Calculated properties

1. Ta3Mn8Si (P3m1, trigonal): DFT (r2SCAN) net magnetic moment μ 0.0 Bohr magnetons per atom
2. ScTiMn4 (F-43m, cubic), spins parallel: DFT (r2SCAN) net magnetic moment μ 0.6 Bohr magnetons per atom
3. pyrochlore terbium stannate: r2SCANh (remark: 4f moments left out) net magnetic moment μ 0.0 Bohr magnetons per atom; vs experimental value: net moment = 0.4 μB/atom (the net moment of a non-collinear order, at 0.1 K, by neutron diffraction, on a powder)
4. TiAu4In (Pmmm): DFT (r2SCAN) net magnetic moment μ 0.1 Bohr magnetons per atom